Computed values

[r²SCAN0] triclinic zinc molybdate: calculated electronic band gap = 6.4 eV; vs expt.: optical gap = 3.96 eV (roughly, as the cut-off of a 2 mm thickness, at an unstated temperature, by optical transmission, on a single crystal)
[DD-RSH-CAM with spin-orbit coupling] Li3NbO4 in I-43m: calculated electronic band gap = 7.1 eV
[DFT (LDA)] TlHfSc2 in P4/mmm: calculated electronic band gap = 0.0 eV
[hybrid DFT (HSE06)] chalcopyrite MgSiAs2 in I-42d: calculated electronic band gap = 1.8 eV; vs expt.: band gap = 1.83 eV